perite (BiPbO2Cl) / r2SCAN+rVV10, for its lowest face / surface energy: 0.46 J/m² / surface ionisation energy of the face: 6.44 eV
SrAu6In2Al2 [C2/m] / DFT (r2SCAN) / electrons per atom (filled shells, Au 5d): 9.7 / band centre from the Fermi level (filled shells, Au 5d): -4.93 eV / electrons per atom (filled shells, In 5s): 1.4 / band centre from the Fermi level (filled shells, In 5s): -5.61 eV / electrons per atom (filled shells, In 5p): 2.3 / band centre from the Fermi level (filled shells, In 5p): -3.75 eV
Co2AlSi2(11-20) [P-3m1]/MgO(100) [Fm-3m] interface, coincidence cell 2 / r2SCAN+rVV10 (remark: this method failed a lab check: work of separation) / work of separation: 0.686 J/m²
Sn3Ge2 [Imma] / PET-OMAD-S (machine-learned potential) / energy of formation: 0.1 eV/atom
SrGe2 [P-3m1] / DFT (r2SCAN) / states at the Fermi level per eV per atom of its element (Sr 4d): 0.089 / states at the Fermi level per eV per atom of its element (Ge 4s): 0.022 / states at the Fermi level per eV per atom of its element (Ge 4p): 0.060
15R-SiC [R3m] / AK13 / hole mass (harmonic mean over directions): 0.652 m_e; vs measured: SiC (6H, P63mc): hole mass 1 m_e (p-type, Hall measurements)
C22H14 [P21, #4], C-site vacancy (V_C), Wyckoff position 2a at (0.4, 0.46, 0.58), chemical potentials set by the host's decomposition phases / r2SCAN+rVV10 with HSE06 band edges / formation energy with Fermi level in mid gap: -0.03 eV
chalcopyrite ZnGeAs2 [I-42d, #122], CB electrons / HSE06 + spin-orbit coupling / Seebeck coefficient at 300 K (doping 1e+18 per cm³): -152 μV/K / Seebeck coefficient at 300 K (doping 1e+19 per cm³): -77 μV/K / Seebeck coefficient at 300 K (doping 1e+20 per cm³): -84 μV/K
C24H22Br6N4O2Pt [P-1, #2] / r2SCAN+rVV10 / energy of formation: -0.2 eV/atom
Ti3Pt [Pm-3n] / LAK / volume: 16 Å³/atom; vs measured: volume 15.91 Å³/atom (diffraction)
Li2WCl6 [R-3] / r2SCAN+U+rVV10 / mean spins with what they induce (W): 2 μB
Mn2AgRb3Cl9 [P-3m1, #164] / hybrid DFT (HSE06) / sizes of the largest moments within atomic spheres (Mn): 4.29 μB / sizes of the largest moments within atomic spheres (Ag): 0.17 μB